Simulation summary

Q: What does r2SCAN give for Zr2IrGe2 [C2/m]?
A: The V/N is 18 A^3/atom.

Task: estimate the HSE06 result for AcRhH6 [R-3m] (under biaxial strain of -2% in the (0001) plane).
Answer: V/N 10 A^3/atom

Task: estimate the PBEsol result for KNa2Au3SbP [R3m] (under biaxial strain of +0.8% in the (0001) plane).
Answer: V/N 25 A^3/atom

Q: What does r2SCAN give for rock-salt hafnium carbide (under biaxial strain of +2% in the (111) plane)?
A: The V/N is 13 A^3/atom.

Q: What does HSE03 give for AlIn2Se2S2 [C2/m]?
A: The V/N is 22 A^3/atom.

Task: estimate the r2SCAN result for Mn4CuAl5 [P4/mmm].
Answer: V/N 14 A^3/atom

Q: What does PET-OMat-S (machine-learned potential) give for Cd4S3Se [Pc]?
A: The V/N is 27 A^3/atom.

Q: What does r2SCAN give for BaCa3Au2 [C2/m]?
A: The V/N is 34 A^3/atom.

Q: What does r2SCAN give for RbZnP [P63/mmc]?
A: The V/N is 26 A^3/atom.

Q: What does r2SCAN give for Ti6Os7Al16 [Fm-3m]?
A: The V/N is 15 A^3/atom.

Task: estimate the r2SCAN+rVV10 result for Ba4NbAs4 [P42/nmc].
Answer: V/N 34 A^3/atom

Task: estimate the SevenNet-l3i5 (machine-learned potential) result for CuAg3Zn2Si2Te8 [C2].
Answer: V/N 30 A^3/atom

Q: What does r2SCAN give for V3W2 [C2/m]?
A: The V/N is 14 A^3/atom.

Task: estimate the r2SCAN result for Ca2VPt3Si4 [P-4m2].
Answer: V/N 18 A^3/atom

Q: What does LDA give for BiGaF6 [R-3]?
A: The V/N is 13 A^3/atom.

Task: estimate the r2SCAN result for CaFeIr [Imma].
Answer: V/N 17 A^3/atom

Q: What does PBEsol give for Ag2Zn2AlGaS6 [P1]?
A: The V/N is 20 A^3/atom.

Task: estimate the r2SCAN+U result for PbMn2SnO8 [Cmmm].
Answer: V/N 11 A^3/atom

Q: What does PBEsol give for Au4Ag2Bi3 [C2/m]?
A: The V/N is 21 A^3/atom.

Task: estimate the r2SCAN result for Sc4Al2O9 [P21/c].
Answer: V/N 12 A^3/atom

Task: estimate the SevenNet-l3i5 (machine-learned potential) result for Ti3CrN2 [Imma].
Answer: V/N 12 A^3/atom

Task: estimate the r2SCAN result for Zr14C10O2N3 [P-3m1].
Answer: V/N 13 A^3/atom

Task: estimate the HSE06 result for Al4WO8 [P21/c].
Answer: V/N 9 A^3/atom

Task: estimate the MACE-MPA-0 (machine-learned potential) result for GaN [R3m].
Answer: V/N 12 A^3/atom
Experiment gives GaN (P63mc) a volume of 11.52 Å³/atom (diffraction).

Q: What does r2SCAN give for La2HfZrPt2 [Ibam]?
A: The V/N is 26 A^3/atom.

Q: What does SOGGA give for GaAl2BN4 [I-4] (under biaxial strain of -3% in the (001) plane)?
A: The V/N is 9 A^3/atom.

Task: estimate the vdW-DF-cx result for Pb2O3 [P21/c].
Answer: V/N 16 A^3/atom
Measurements on Pb2O3 (P21/c) find a volume of 15.28 Å³/atom (diffraction).

Task: estimate the r2SCAN result for InAlGa2As2Sb2 [Pm].
Answer: V/N 27 A^3/atom

Q: What does r2SCAN give for Ti8C3P2N3 [P-3m1]?
A: The V/N is 11 A^3/atom.

Q: What does r2SCAN give for HfTa2AlC2 [P63/mmc]?
A: The V/N is 14 A^3/atom.

Q: What does SevenNet-0 (machine-learned potential) give for MnPt6In [P4/mmm]?
A: The V/N is 16 A^3/atom.

Q: What does MS-B86bl give for Hg2SnGeAs4 [I-4]?
A: The V/N is 27 A^3/atom.